Laboratory data

In the laboratory, (NH4)2SiF6 (K2PtCl6 type, Fm-3m, 68 atoms per cell) shows a conventional cell volume of 580.1 Å³.

In the laboratory, BaP2O6 (P212121, Z = 4, diffraction) shows a conventional cell volume of 506.7 Å³.

In the laboratory, YNiB4 (I4/mmm, Z = 8, 298 K) shows a conventional cell volume of 484.1 Å³.

According to lab measurements, TbGa2 (P6/mmm, Z = 1, diffraction) has a conventional cell volume of 60.75 Å³.

According to lab measurements, PbTe (Fm-3m, Z = 4, single crystal, undoped) has a conventional cell volume of 269.7 Å³.

In the laboratory, ZrO2 (tetragonal, P42/nmc, Z = 2, high-temperature phase) shows a conventional cell volume of 69.83 Å³.

According to lab measurements, MgEr2Se4 (normal spinel, Fd-3m, Z = 8, powder, XRD) has a conventional cell volume of 1529 Å³.

In the laboratory, PdF2 (cubic, distorted fluorite type, Pa-3, Z = 4) shows a conventional cell volume of 150.6 Å³.

In the laboratory, Zn2Hg2H2Se2O11 (Pbcm, 76 atoms per cell, diffraction) shows a conventional cell volume of 948 Å³.

According to lab measurements, SrZrO3 (cubic perovskite, Pm-3m, 5 atoms per cell, 1500 K) has a conventional cell volume of 72.01 Å³.

According to lab measurements, La3S4 (I-43d, Z = 4, diffraction) has a conventional cell volume of 665.3 Å³.

According to lab measurements, K (bcc, Im-3m, 2 atoms per cell, equilibrium value at absolute zero) has a conventional cell volume of 144.7 Å³.

According to lab measurements, Li (bcc, Im-3m, 2 atoms per cell, 293 K, isotope Li-6) has a conventional cell volume of 43.27 Å³.

In the laboratory, Li2Se (antifluorite, Fm-3m, Z = 4) shows a conventional cell volume of 216.5 Å³.

According to lab measurements, RbC4N5 (P21/c, Z = 4, 100 K, diffraction) has a conventional cell volume of 672.3 Å³.

According to lab measurements, NaNO3 (soda-niter, R-3c, hexagonal axes, Z = 6) has a conventional cell volume of 376.4 Å³.